r²SCAN run on CaRh3C (Pm-3m) finished: net spin moment = 0.07 μB/atom
GGA-PBEsol run on SrIr4B4 (P42/n, #86) finished: net spin moment = 0.00 μB/atom
r²SCAN run on B20-type MnGe finished: net spin moment = 1.11 μB/atom; vs observed: saturation moment per atom 1 μB (cubic B20 (FeSi type), ceramic, high-field magnetisation)
HSE run on Li5MnPt6 (Immm, #71), ferromagnetic (110) planes stacked antiferromagnetically finished: net spin moment = 0.00 μB/atom
r2SCAN+rVV10 run on Mg2Cd3S5 (Imm2, #44) finished: net spin moment = 0.00 μB/atom
r²SCAN run on CuMoO4-III (P-1), -1% biaxial strain in the (001) plane finished: net spin moment = 0.17 μB/atom
GGA-PBEsol run on VCrIr3Co3 (P-6m2, #187) (remark: doubtful: two programs disagree under PBEsol) finished: net spin moment = 0.03 μB/atom
HSE run on MnAlZrO5 (P21/c, #14) finished: net spin moment = 0.00 μB/atom
r²SCAN run on Sc3InGa2 (P4/mmm, #123) finished: net spin moment = 0.00 μB/atom
r²SCAN run on UPSe (P4/nmm, #129) finished: net spin moment = 0.83 μB/atom; vs observed: UPSe (I4/mmm): saturation moment per atom 0.3433 μB (5 K, spontaneous moment from easy-axis magnetisation)
r²SCAN run on GaAlBi2 (P-4m2, #115) finished: net spin moment = 0.00 μB/atom
r²SCAN run on Mn23C6 (Fm-3m, #225), P = 1.5 GPa (remark: doubtful) finished: net spin moment = 1.05 μB/atom
r2SCAN+rVV10 run on TlCrGeTe3 (P21/m, #11) finished: net spin moment = 0.50 μB/atom
r²SCAN run on V4SiTe4S4 (F-43m, #216) (remark: the magnetic order is undecided) finished: net spin moment = 0.00 μB/atom
HSE run on Sr3Mn2Sc2As2O5 (I4/mmm, #139) finished: net spin moment = 0.00 μB/atom
r²SCAN run on IrB3 (P63/mmc) finished: net spin moment = 0.00 μB/atom
r²SCAN run on PaPu6O12 (R-3, #148) finished: net spin moment = 1.53 μB/atom
r2SCAN+rVV10 run on TlGaO2 (C2, #5) finished: net spin moment = 0.00 μB/atom
r²SCAN run on FeCo11 (P-62m) finished: net spin moment = 1.83 μB/atom
r²SCAN run on Co3Ag2Cu (C2/m, #12) finished: net spin moment = 0.90 μB/atom
r²SCAN run on Ba3InZr2O9 (P-3m1, #164) finished: net spin moment = 0.07 μB/atom
r²SCAN run on InSn2TeSe2 (Imm2) finished: net spin moment = 0.00 μB/atom
HSE run on CuFeSc2O5 (P-6m2, #187) finished: net spin moment = 0.00 μB/atom
r²SCAN run on NiPt3Cu2 (P4/mmm, #123) finished: net spin moment = 0.00 μB/atom
r²SCAN run on Sr2Rh3IrSb4 (P-4m2) finished: net spin moment = 0.00 μB/atom
r²SCAN run on CoPt4Cu (P4/mmm, #123) finished: net spin moment = 0.00 μB/atom
r²SCAN run on SrIr4Ge6 (I-42m, #121) finished: net spin moment = 0.00 μB/atom
r²SCAN run on Ru6Cd5P (Immm, #71) finished: net spin moment = 0.37 μB/atom
revPBE run on SrFe12O19 (P63/mmc, #194) finished: net spin moment = 0.62 μB/atom; vs observed: saturation moment per atom 0.631 μB (M-type hexagonal ferrite, per formula unit, at 0 K)
r²SCAN run on full-Heusler Fe2MnSi (remark: in its own antiferromagnetic order) finished: net spin moment = 0.00 μB/atom; vs observed: saturation moment per atom 0.583 μB (L2_1)
r²SCAN run on CaFe2Si2B (P4/mmm) finished: net spin moment = 0.00 μB/atom
r²SCAN run on Mn2FeIr (I4/mmm, #139) finished: net spin moment = 0.00 μB/atom